Compound & Symmetry & Functional & Bulk modulus [GPa] & experiment \\
\hline
Co5 Ru3 & Pmm2 & MACE-MPA-0 (machine-learned potential) & 233 & - \\
Mn2 Nb1 Ta1 & P4/mmm & r2SCAN meta-GGA & 243 & - \\
Cu2ZnGeSeSTe2 & Cm & MACE-MPA-0 (machine-learned potential) & 51 & - \\
C1 La6 S2 Se3 & C2/m & r²SCAN+rVV10 & 81 & - \\
Pt3 Sr3 Zn1 & Cmcm & r2SCAN meta-GGA & 66 & - \\
MoNi6Zn & P4/mmm & HSE06 hybrid DFT & 211 & - \\
Sb3 Sn1 & R-3m & r²SCAN+rVV10 & 35 & - \\
Al1 Mg1 Y3 & Cmcm & r2SCAN meta-GGA & 52 & - \\
Si2 Ta1 & Cmcm & GGA-PBEsol & 171 & Si2 Ta1 (P6422): bulk modulus 192.5 GPa (295 K, resonant ultrasound spectroscopy) \\
Fe1 In4 Mg1 & Pmma & r2SCAN meta-GGA & 53 & - \\
Ag3 Au1 Ba2 & Fmmm & r2SCAN meta-GGA & 40 & - \\
Ag5 Ca1 In1 & I-4m2 & r2SCAN meta-GGA & 77 & - \\
Al1 As1 Ga4 P4 & Imm2 & GFN1-xTB (tight binding) & 67 & - \\
Bi6 La2 Sn1 & C2/m & r²SCAN+rVV10 & 41 & - \\
NaBaBO3 & C2/m & r2SCAN meta-GGA & 73 & - \\
B4 Co1 Ni7 & Cmm2 & GGA-PBEsol & 281 & - \\